DFT results

## HfGeSe (P4/nmm, No. 129)
DFT-PBEsol results
volume per atom: 18 A^3/atom
experiment: volume 18.61 Å³/atom (diffraction)

## PbGeSi3 (C2/m)
SOGGA11 results
volume per atom: 24 A^3/atom

## AlCoEr (Amm2, No. 38)
DFT-r2SCAN results
volume per atom: 17 A^3/atom

## In4Al2P3Sb3 (P3m1), -0.8% uniaxial strain along [11-20]
DFT-r2SCAN results
volume per atom: 28 A^3/atom